Simulation summary

rev-vdW-DF2 predicts that Sr2PtPd3 in R-3m has a volume per atom of 20 Å³ per atom. r²SCAN gives Sr2VN3 in C2/c a volume per atom of 16 Å³ per atom. GGA-PBEsol predicts that BaRuAs in P4/nmm has a volume per atom of 28 Å³ per atom. r2SCAN+rVV10 gives MoCr2InB4 in Pmmm a volume per atom of 10 Å³ per atom. r2SCAN+rVV10 gives CdGeTe2 in Pnma a volume per atom of 32 Å³ per atom. r²SCAN predicts that ScCuAuIn in F-43m has a volume per atom of 18 Å³ per atom. Experiment gives BaC4O4 (I4/mcm) a volume of 13.94 Å³/atom (diffraction). r2SCAN+rVV10 gives BaC4O4 in I4/mcm a volume per atom of 14 Å³ per atom. r2SCAN+U gives Na3UCl7 in P1 a volume per atom of 27 Å³ per atom. HSE gives Si3CGe2 in I-4m2 (-2.4% [110] uniaxial strain) a volume per atom of 17 Å³ per atom. r2SCAN+D3(BJ) gives C6Cl4BrNO in P21 a volume per atom of 18 Å³ per atom. DFT-LDA predicts that RuCo2CuAl4 in R-3m has a volume per atom of 12 Å³ per atom. r²SCAN gives CaZn8 in I4/mmm a volume per atom of 16 Å³ per atom. r2SCAN+rVV10 predicts that Sn3Cl2Br4 in P-3m1 has a volume per atom of 32 Å³ per atom. When unstrained TiN (Fm-3m) is measured, the volume is 9.49 Å³/atom (diffraction). PET-MAD-S 1.6 (machine-learned potential) gives rock salt TiN in Fm-3m ((001)-plane biaxial strain: +0.5%) a volume per atom of 10 Å³ per atom. r²SCAN gives IrSb2 in Fm-3m a volume per atom of 22 Å³ per atom. r2SCAN+U+rVV10 gives CrUBr6 in C2/m a volume per atom of 32 Å³ per atom.